Q: What does HSEsol give for BaCaHg₂O₄ in R3̄m?
A: The mean atomic volume is 20 Å^3/atom.

Task: estimate the r2SCAN result for AlBPSb in P3m1.
Answer: enthalpy of formation -0.2 eV atom⁻¹

Q: What does r2SCAN give for RbBiIn₂O₆ in P6₃/m?
A: The enthalpy of formation is -1.5 eV atom⁻¹.

Q: What does PBE give for ZnAl₆SnN₈ in Pm?
A: The calculated width of the largest electronic gap close to E_F is 2.240 eV and the calculated highest occupied to lowest unoccupied eigenvalue gap is 2.240 eV.

Task: estimate the PBE result for HfO₂ in P4₂/nmc (under 15 GPa pressure).
Answer: static ε_r 34
Experiment gives HfO2 (phase not stated) at ambient pressure a static permittivity of 21 (approximate value).

Q: What does PBEsol+DMFT at 600 K give for Ba₄Cu₃ReO₁₂ in R3̄m (double counting: following, kelvin: 600)?
A: The magnetic-ion share of the DMFT DOS at the gap edge where that share is smaller (0 if gapless or if a wide band sets the gap) is 0.0 %.

Task: estimate the r²SCAN+rVV10 result for Sr₃Sc₂O₅I₂ in Cmmm.
Answer: closest approach in energy of the next band to the lowest conduction band in the vicinity of the CBM 0.12 eV, minimum splitting between the top two valence bands near the VBM 0.00 eV, abs(E_c↑ − E_c↓) 0.00 eV, energy separation between the VBM and the opposite-spin valence band edge 0.00 eV, mean effective mass m* of the heavier charge carrier 1.17 m_e and ⟨m*⟩(heavier carrier)/⟨m*⟩(lighter carrier) 1.38

Q: What does r2SCAN give for Ba2N in P-3m1?
A: The mean atomic volume is 36 Å^3/atom.
As measured, Ba2N (R-3m) has a volume of 35.03 Å³/atom (293 K, diffraction).

Q: What does r2SCAN give for ZrPtSi in F4̄3m?
A: The enthalpy of formation is -1.1 eV atom⁻¹.

Q: What does PBE+D3(BJ) give for a nanosheet of 1T-SnS₂ (number of layers: 1)?
A: The energy of cleavage is 0.3 J/m2.

Q: What does r²SCAN+rVV10 give for SrLaTl₂As₃ in P2₁/m?
A: The net magnetic moment μ is 0.0 μB per atom.

Q: What does MACE-MPA-0+D3(BJ) (machine-learned potential) give for a nanosheet of HfSnS₂Se₂ in P2/m (number of layers: 1)?
A: The energy of cleavage is 0.4 J/m2.

Task: estimate the r2SCAN result for YOBr in R3̄m.
Answer: enthalpy of formation -3.2 eV atom⁻¹

Q: What does MACE-MPA-0 (machine-learned potential) give for cubic ReO₃?
A: The minimum optical phonon frequency ω_min at the Γ point (imaginary modes negative) is 229.7 1/cm.

Q: What does PBE give for rock-salt ScN in Fm-3m?
A: The calculated band gap is 0.0 eV.
When ScN (Fm-3m) is measured, the band gap is 0.9 eV.

Q: What does HSE06 give for K₃Au₃As₂ in R3̄m?
A: The calculated E_g^dir is 1.60 eV.

Q: What does r²SCAN+U give for Fe₃VO₆ in P1?
A: The crystal density is 4.70 g/cm3 and the energy above the convex hull of competing phases is 48 meV/atom.

Task: estimate the HSE06+D3 result for UO₂(SO₄) in P2₁/c.
Answer: net magnetic moment μ 0.0 μB per atom

Task: estimate the PBE result for zinc-blende SiC (under 6 GPa pressure).
Answer: mean atomic volume 10 Å^3/atom
In experiments on SiC (F-43m) at ambient pressure, the volume is 10.35 Å³/atom (diffraction).

Task: estimate the VASP (PBEsol with hybrid band edges) result for Ge:Ga,Sn grown at 900 °C with [Ga] = 10^20 cm⁻³ and [Sn] = 10^20.3 cm⁻³.
Answer: log₁₀(p/cm⁻³) 20.00 and μ − μ_sat -0.313 eV

Task: estimate the PBE result for AgBi₃Te₃S₂ in R3m.
Answer: mean atomic volume 31 Å^3/atom

Task: estimate the HSE06 result for KTaSe₃ in P2₁.
Answer: calculated E_g^dir 0.19 eV

Task: estimate the r²SCAN, averaged at 300 K result for SrGa2GeO6 in C2/m.
Answer: mean hole effective mass m_h* 3.43 m_e

Q: What does PBEsol give for HfSiO4 in I41/amd (at 6 GPa)?
A: The relative volume variation is -2.440 %.

Q: What does band alignment in G0W0 (on r²SCAN's bands) give for a (100)-oriented surface of BeCrO₄ in I4̄?
A: The E_vac − E_VBM at the G0W0 level is 10.27 eV and the EA (G0W0, most stable surface) is 5.22 eV.

Task: estimate the PET-OMat-S (machine-learned potential) result for MoSiC2 in P63mc (remark: without LO-TO splitting).
Answer: highest-frequency Γ mode without LO–TO splitting 781 1/cm

Task: estimate the PET-OMAD-S (machine-learned potential) result for Ga₄As₃Sb in I4̄2m.
Answer: B_0 60 GPa

Task: estimate the r²SCAN+rVV10 result for NaSnN in P6₃mc.
Answer: highest hole effective mass in any crystal direction 2.60 m_e, splitting between the top two valence bands at the VBM 0.46 eV, closest approach in energy of the next band to the lowest conduction band in the vicinity of the CBM 1.33 eV and minimum splitting between the top two valence bands near the VBM 0.28 eV

Q: What does r²SCAN+rVV10 give for Nb2Se3 in P21/m?
A: The hyperbolic bandwidth is 0.00 eV, the CIE 1976 a,b chroma is 1, the color coordinate L* is 68, the CIELAB a* is 1, the b* (yellowness/blueness) is 0.00 and the smallest principal plasma frequency ħω_p is 1.29 eV.

Task: estimate the r2SCAN result for ThAgGeSb in P4/nmm.
Answer: mean atomic volume 24 Å^3/atom

Task: estimate the PBEsol result for HfZr2B6 in R-3m.
Answer: polycrystalline longitudinal sound velocity 8.595 km/s, aggregate shear-wave velocity V_S 5.575 km/s and Debye temperature from elastic constants 845.9 K

Q: What does r2SCAN give for Ca₂Ir₂In in C2/c?
A: The crystal density is 8.59 g/cm3, the energy above the convex hull of competing phases is 33 meV/atom, the cohesive energy of the solid is 4.69 eV atom⁻¹ and the total density of states (TDOS) at E_F is 0.58 per eV per atom.